{"formula": "Al2SrO4", "sg": "C2, #5", "xc": "an estimate of Ce³⁺'s light (r²SCAN+U ΔSCF and a learned potential's force constants)", "estimated Stokes shift of Ce³⁺ [eV]": 0.37, "estimated width of each of Ce³⁺'s two emission bands at 300 K [meV]": 244}
{"formula": "ZnBr2", "sg": "I41/acd", "case": "Al on Zn's site", "xc": "r²SCAN+rVV10 with HSE06 band edges", "transition level above valence band (+1/-1) [eV]": 3.60, "transition level below conduction band (+1/-1) [eV]": 0.91}